DFT results

Within HISS, Mg2Sc2MoWO8 [C2/m] (remark: not the ground state; doubtful: the cells may be in different spin or electronic states, so their differences needn't come from the stated change) is found to have a volume of 11.7 Å³ per atom.

ordered Na₂Li₂Hf₀.₅Ti₀.₅O₄ [P1̄, triclinic] was studied in SevenNet-l3i5 (machine-learned potential), where its volume equals 11.8 Å³ per atom.

Mg2Ag5Zn [Pbam] was studied in DFT (r2SCAN), where its volume equals 17.1 Å³ per atom.

Ni₄In₅Sn₃ [P4̄3m, cubic] was studied in HISS, where its volume equals 19.1 Å³ per atom.

Within DFT-LDA, CsKSb2SSe3 [P1] (-2.25% biaxial strain in the (001) plane) is found to have a volume of 31.7 Å³ per atom.

FeSi2 [Fm-3m] (-0.5% biaxial strain in the (111) plane) was studied in MACE-MPA-0 (machine-learned potential), where its volume equals 13.0 Å³ per atom. In experiments on unstrained FeSi2 (P4/mmm), the volume is 12.47 Å³/atom (diffraction).

Within hybrid DFT (HSE06), WFe₄ [Fmmm, orthorhombic] is found to have a volume of 13.1 Å³ per atom.

Within r2SCAN+U, YCu₄Co₃O₁₂ [Im3̄, cubic] is found to have a volume of 9.5 Å³ per atom.

Within GFN1-xTB (tight binding), Bi₄Te₃ [R3̄m, rhombohedral] is found to have a volume of 31.3 Å³ per atom.

RuRh4Ti5 [P4/mmm] was studied in DFT (r2SCAN), where its volume equals 14.7 Å³ per atom.

Y2Mn2Co15 [R-3m] was studied in DFT (r2SCAN), where its volume equals 12.9 Å³ per atom.

ordered Ba₀.₇₅Ca₀.₂₅Al₂ [R3m, rhombohedral] was studied in DFT (r2SCAN), where its volume equals 24.6 Å³ per atom.

K2CdCl4 [C2/m] was studied in MS1, where its volume equals 28.7 Å³ per atom.

Within DFT (r2SCAN), La₃Mg₂Pt₂AuIn [Amm2, orthorhombic] is found to have a volume of 24.2 Å³ per atom.

Within rVV10, CoPt₂In₃ [P3̄m1, trigonal] is found to have a volume of 18.1 Å³ per atom.

Within DFT (r2SCAN), La₄CoGe₂ [P2₁/m, monoclinic] is found to have a volume of 27.3 Å³ per atom.

Ag₃GeTe₄ [Pm3̄m, cubic] was studied in r2SCAN+rVV10, where its volume equals 24.6 Å³ per atom.

Within DFT (r2SCAN), Ti₂CoNi [P4/mmm, tetragonal] is found to have a volume of 13.4 Å³ per atom.

NiPtS₂ [Pmna, orthorhombic] was studied in r2SCAN+rVV10, where its volume equals 16.9 Å³ per atom.

L12-ordered CoPt₃ was studied in SevenNet-0 (machine-learned potential), where its volume equals 14.7 Å³ per atom. Experiment gives CoPt3 (Pm-3m) a volume of 14.06 Å³/atom (diffraction).

SrGePN₃ [C2/m, monoclinic] was studied in DFT (r2SCAN), where its volume equals 16.1 Å³ per atom.

Within r2SCAN+rVV10, C₂₀H₁₀O₂ [C2/c, monoclinic] is found to have a volume of 9.5 Å³ per atom.

Within r2SCAN+U, CdMn3Ti2O8 [P2221] is found to have a volume of 12.0 Å³ per atom.

Within r2SCAN+rVV10, Rb2HoPuTe4 [P2/m] is found to have a volume of 37.4 Å³ per atom.

Within DFT (r2SCAN), ordered Mg₀.₂Cd₀.₈Se₀.₂S₀.₈ [I4̄, tetragonal] is found to have a volume of 25.4 Å³ per atom.

HfZr₃N [Cm, monoclinic] was studied in DFT (r2SCAN), where its volume equals 19.4 Å³ per atom.

spinel Ho₂CdS₄ was studied in r2SCAN+rVV10, where its volume equals 24.7 Å³ per atom.

InB2 [P6/mmm] was studied in hybrid DFT (HSE06), where its volume equals 11.5 Å³ per atom.

Within r2SCAN+U, KBe₂CrF₈ [R3̄, rhombohedral] is found to have a volume of 12.6 Å³ per atom.

C₁₀H₁₀Cl₂CdN₆O₂ [P1̄, triclinic] (under an applied pressure of 2 GPa) was studied in r2SCAN+D3(BJ), where its volume equals 9.8 Å³ per atom.

CrFeIr₂ [Pmmm, orthorhombic] was studied in TM (remark: doubtful: it relaxed to a cell whose proportions differ from the given one's by over 8%), where its volume equals 12.8 Å³ per atom.

Within DFT (r2SCAN), Pt8PTe7 [P-4m2] is found to have a volume of 25.6 Å³ per atom.